First-principles data

Within r2SCAN, Cr3FeNi12 (P4/mmm) is found to have a mean atoms-in-molecules (AIM) basin volume for Cr of 9.7 Å^3, a mean atoms-in-molecules (AIM) basin volume for Fe of 10.0 Å^3 and a mean atoms-in-molecules (AIM) basin volume for Ni of 11.3 Å^3. Cd2Mg2SSe3 (Amm2) was studied in r2SCAN, where its lowest optical phonon frequency at Γ (imaginary shown as negative) equals 37.35 cm⁻¹. Fe3Co2 (P-3m1) was studied in BEEF-vdW, where its density of states N(E) averaged over approximately EF ± 0.2 eV equals 0.632 states/eV per atom, its degree of spin polarisation around EF equals -59.49 % and its maximum atom-resolved spin moment equals 2.745 μB. Sr3B2S6 (C2/c) (at 600 K) was studied in r2SCAN, where its lattice contribution to the thermal conductivity equals 0.91 W/mK, its phonon thermal conductivity of the isotopically pure crystal equals 0.92 W/mK, its lattice thermal conductivity at a crystallite size of 100 nm equals 0.82 W/mK, its phonon thermal diffusivity equals 0.55 mm²/s, its CV equals 1.67 MJ/(m³ K) and its heat-capacity-weighted anharmonic linewidth-to-frequency ratio in percent equals 5.5. a (110)-oriented Zr5Zn surface (P4/mmm) (film thickness 4.5 Å) was studied in HSEsol, where its calculated bandgap equals 0.0 eV. ZnBe2Se3 (Cc) was studied in r2SCAN, where its √⟨u²⟩ per Cartesian component for Zn at 298 K equals 0.098 Å, its √⟨u²⟩ per Cartesian component for Be at 298 K equals 0.096 Å and its √⟨u²⟩ per Cartesian component for Se at 298 K equals 0.081 Å. BaMgMoF7 (P21/c) was studied in r²SCAN+U, where its Ba-site Vzz equals 4.95 ×10²¹ V/m², its quadrupole asymmetry parameter for barium equals 0.95, its unsigned quadrupole coupling constant (QCC) of Ba equals 28.3 MHz, its position of the highest-frequency peak in the barium NQR spectrum equals 16.1 MHz, its Mg-site Vzz equals -1.10 ×10²¹ V/m² and its quadrupole asymmetry parameter for magnesium equals 0.30. Within PBEsol, NbW (Fd-3m) is found to have a density of states N(E) averaged over approximately EF ± 0.2 eV of 0.617 states/eV per atom, a mean magnitude of the group velocity on the Fermi surface of 7.683 10⁵ m/s, a polarization-averaged intraband plasma energy of 8.169 eV, a mean ρ0 × λ over crystal directions of 6.644 10⁻¹⁶ Ω m² and a total energy with respect to the Cmmm structure of -18.53 meV per atom. Within r2SCAN, Ca2PtAu3Al4 (P-4m2) is found to have a hyperbolic window width of 0.00 eV and a mean imaginary part of the interband dielectric function from 800 to 2500 nm of 49. Dion–Jacobson RbNdTa2O7 (P4/mmm) was studied in r2SCAN (remark: 4f levels left out), where its energy above the ground-state hull equals 42 meV per atom, its mass per unit volume equals 7.00 g/cm^3 and its spin-orbit-corrected formation energy per atom equals -3.147 eV/atom. Within r2SCAN, Sr2Mg5As3N2 (I4/mmm) is found to have an absorption cross section per unit volume of a small sphere in water from 400 to 700 nm of 4.3 μm²/μm³ and an absorption cross section per unit volume of a small sphere in water from 700 to 1350 nm of 12 μm²/μm³. Within HSE06, LaInWO6 (P312) is found to have a calculated Eg^dir of 4.265 eV. Within r²SCAN+rVV10, In2H2Te2SO11 (C2/c) is found to have a me* of 1.00 m_e. Within r2SCAN, olivine-type Na2ZnCl4 is found to have an energy above the ground-state hull of 0.0 meV per atom, an E_coh of 3.07 eV/atom and a mass per unit volume of 2.40 g/cm^3. Within r²SCAN+rVV10 with HSE06 band edges, interstitial Cu in CuAlBr4 (P-42c) is found to have a (-/+) transition level above the valence band of 2.64 eV and a (-/+) transition level below the conduction band of 1.34 eV. TlVO3 (Pbcm) was studied in evGW0 from r²SCAN, where its smallest direct gap from eigenvalue self-consistent GW0 equals 5.19 eV. Within HSE06, Cu2PtAl3 (Cmmm) (remark: without LO-TO splitting) is found to have an ω_max(Γ) of 343 cm⁻¹. A phosphorus self-interstitial (P_i) in Sr3Al2P4 (C2/c) was studied in HSE06, where its (0/+) donor level above the valence band equals 0.57 eV, its (0/+) donor level below the conduction band equals 1.41 eV, its (-/0) acceptor level above the valence band equals 0.86 eV and its (-/0) acceptor level below the conduction band equals 1.11 eV. Within r2SCAN, BaAlSi4O3N5 (Cmc21) (absolute temperature 600 K) is found to have a phonon frequency below which 50% of the heat is carried of 308 cm⁻¹ and a phonon frequency below which 90% of the heat is carried of 645 cm⁻¹. Within LDA, Mg2GaN (R-3m) is found to have a density of states N(E) averaged over approximately EF ± 0.2 eV of 0.275 states/eV per atom, a mean magnitude of the group velocity on the Fermi surface of 5.881 10⁵ m/s, a G_VRH of 37.35 GPa, an aggregate Young's modulus Y (VRH) of 95.24 GPa, a C11 of 179.3 GPa and a C12 of 48.71 GPa. SrBi2Al2O7 (R32) was studied in r2SCAN, where its powder SHG coefficient equals 2.95 pm/V, its max. d_SHG (all polarizations parallel) equals 4.27 pm/V and its nonlinear optical Miller delta δM equals 0.205 pm/V. CoGaCrO4 (P4122) was studied in r²SCAN+U, where its heat of formation equals -2.0 eV/atom. Within AM05, AuCu (Pm-3m) (-1.2% biaxial strain in the (001) plane) is found to have a cell volume per atom of 14 Å3/atom. As measured, unstrained AuCu (P4/mmm) has a volume of 14.39 Å³/atom (diffraction). Within r2SCAN, VCr4Al (P4/mmm) is found to have a cell volume per atom of 13 Å3/atom. Within r2SCAN, V12Pt3Ga (Pmmm) is found to have a DOS at EF of 0.94 per eV per atom. CoPS (Pca21) was studied in HSE06, where its calculated minimum direct energy gap equals 2.55 eV and its calculated band gap with SOC equals 2.11 eV. In the lab, CoPS (pyrite-type derivative, tetragonal) shows a band gap of 0.4 eV (298 K). TaV4Mo (F-43m) was studied in r2SCAN, where its modulus of elasticity in shear equals 83.4 GPa, its elastic modulus equals 222 GPa, its Poisson ratio equals 0.33, its mass per unit volume equals 9.16 g/cm^3, its bulk modulus equals 222 GPa and its universal anisotropy index A^U equals 0.00. Within r2SCAN, Na2ZnRhF7 (Imma) is found to have a mh* (∥ b) of 11 m_e, a hole effective mass along the c axis of 14 m_e and a hole effective mass along the a axis of 15 m_e. antifluorite Na2Te(111) with a hexagonal MgTe(10-10) overlayer was studied in r²SCAN+rVV10 with HSE06 band edges, where its VBO (MgTe − Na2Te) equals 0.00110 eV and its CBO (MgTe − Na2Te) equals 0.394 eV. AgTlTe (Cmcm) was studied in MACE-MPA-0 (machine-learned potential) (remark: doubtful: it relaxed to a cell whose proportions differ from the given one's by over 8%), where its heat of formation equals -0.2 eV/atom. As measured, AgTlTe (Pnma) has a formation enthalpy of -62.8 kJ/mol (298 K, EMF). CoNi47Ge16 (I4/mmm) was studied in r2SCAN, where its mass per unit volume equals 9.36 g/cm^3, its energy above the lowest-energy combination of other phases equals 4 meV per atom, its E_coh equals 4.70 eV/atom and its D(EF) equals 0.42 per eV per atom. Mn2B (I4/mcm) was studied in HSE06, where its lowest optical phonon frequency at Γ (imaginary shown as negative) equals -79.62 cm⁻¹.